First-principles data

crystal, symmetry, system, method, remark, result, measured
ScZrGe, P4/nmm, -, r2SCAN, -, field gradient Vzz (Sc) -3.19 ×10²¹ V/m²; field gradient's asymmetry (Sc) 0.00; quadrupole coupling size (Sc) 17.0 MHz; highest NQR line (Sc) 3.64 MHz; field gradient Vzz (Zr) -3.41 ×10²¹ V/m²; field gradient's asymmetry (Zr) 0.00, -
Hf2ZnC, R-3m, "neutral Hf monovacancy, 28-atom supercell, referenced to the pure elements", LDA, doubtful: it includes the strain energy of another functional's geometry, defect formation energy 5.58 eV, -
rutile GeO2, P42/mnm, -1% uniaxial strain along [001], AM05, -, volume 9.4 Å³/atom, unstrained GeO2 (P42/mnm): volume 9.20 Å³/atom (diffraction)
RuNiCu, I4mm, -, SevenNet-0 (machine-learned potential), -, shear modulus (Hill average) 49.28 GPa; Young's modulus (Hill average) 135.5 GPa; elastic constant C11 242.2 GPa; elastic constant C12 141.8 GPa; elastic constant C13 148.3 GPa; elastic constant C33 261.3 GPa, -
Ba2SrAl, P4/mmm, -, r2SCAN, -, "electrons per atom (filled shells, Ba 5p) 6.0; band centre from the Fermi level (filled shells, Ba 5p) -14.28 eV; electrons per atom (filled shells, Al 3p) 2.9; band centre from the Fermi level (filled shells, Al 3p) -0.97 eV", -
zinc-blende gallium arsenide, -, Cu-for-Ga substitution, r2SCAN, -, transition level above valence band (0/-1) 0.16 eV; transition level above valence band (-1/-2) 0.42 eV, "GaAs (F-43m): defect level above the valence band 0.44 eV (for Cu, second acceptor level, Cu2-, substitutional); GaAs (zincblende, F-43m): defect level above the valence band 0.44 eV (for Cu, acceptor)"
Na2LiCe3S6, C2/m, -, r2SCAN, -, volume 24.2 Å³/atom, -
BaLiBSe3, C2/m, pressurized to 6 GPa, r2SCAN, -, lowest optical phonon at the zone centre (negative if imaginary) 21.79 cm⁻¹, -
Cu2NiAl (1 1 1), F-43m, non-spin-polarized, r2SCAN, -, surface energy 1.96 J/m2, -
CsFeAlF6, Pnma, -, r²SCAN+U, -, field gradient Vzz (Al) 1.52 ×10²¹ V/m²; field gradient's asymmetry (Al) 0.12; quadrupole coupling size (Al) 5.39 MHz; highest NQR line (Al) 1.61 MHz, -
HgZnTe2, P-4m2, -, r²SCAN+rVV10, -, density 6.93 g/cm³; energy above competing phases 11 meV/atom; cohesive energy 2.19 eV/atom, -
ordered CuGaSe1.5S0.5, C2, Ni-for-Cu substitution, r²SCAN with HSE06 band edges, -, transition level above valence band (+1/0) 0.69 eV; transition level below conduction band (+1/0) 0.85 eV; transition level above valence band (0/-1) 1.50 eV; transition level below conduction band (0/-1) 0.04 eV, -
Hf2FePtSb2, I-42d, biaxially strained by -1.2% in the (001) plane, r²SCAN+rVV10, -, volume 19.4 Å³/atom, -
ScTaRu2, Pmma, -, r2SCAN, -, colour CIELAB (L*) 78; colour CIELAB (a*) 0.00; colour CIELAB (b*) 1; colour CIELAB (C*) 1, -
Mg2MoGa3, Cmcm, -, r2SCAN, -, resistivity times mean free path along worst axis 29.7 ×10⁻¹⁶ Ω m², -
Cs2AgSbBr6 double perovskite, Fm-3m, -, r²SCAN+rVV10 shifted to the HSE06 gap, -, direct absorption at 589 nm 0.00 per μm; efficiency of an ideal solar cell 0.5 μm thick by direct absorption 4.5 %, -
KRaHgAs, F-43m, -, r²SCAN+rVV10, with spin-orbit coupling, energy above competing phases 34 meV/atom, -
Ni3RhZn, P2_1/m, -, r²SCAN + spin-orbit coupling, -, magnetic anisotropy energy 0.029 meV per magnetic atom; magnetic hardness parameter 1.39; bound on the energy product 42 kJ/m³; spin magnetisation 0.46 T, -
CaCdSn, P-62m, -, r2SCAN, -, permittivity at 633 nm (ε1) -1.1; permittivity at 633 nm (ε2) 37, -
In6MoO12, R-3, -, r2SCAN, -, volume 12.3 Å³/atom, -
natrochalcite-type NaNi2Mo2O10H3, -, -, r²SCAN+U, -, theoretical band gap 3.41 eV, -
CoFe(PO4)2, P1, -, r²SCAN+U, -, elastic constant (C24) -16.3 GPa; elastic constant (C25) -7.4 GPa; elastic constant (C26) -30.0 GPa; elastic constant (C34) -17.0 GPa; elastic constant (C35) -30.1 GPa; elastic constant (C36) -11.5 GPa, -
BeB12N2, C2/c, -, DD-r²SCANH, -, theoretical band gap 3.64 eV, -
hexagonal antiperovskite Ba3SbN, P63/mmc, "Sb vacancy, in the growth that favours it most", r²SCAN+rVV10 with HSE06 band edges, further charges may be stable, formation energy with Fermi level at valence band top (charge +3) -0.45 eV; formation energy with Fermi level at valence band top (charge +2) -1.19 eV; formation energy with Fermi level at valence band top (charge +1) -0.66 eV; formation energy with Fermi level at valence band top (charge 0) 0.77 eV, -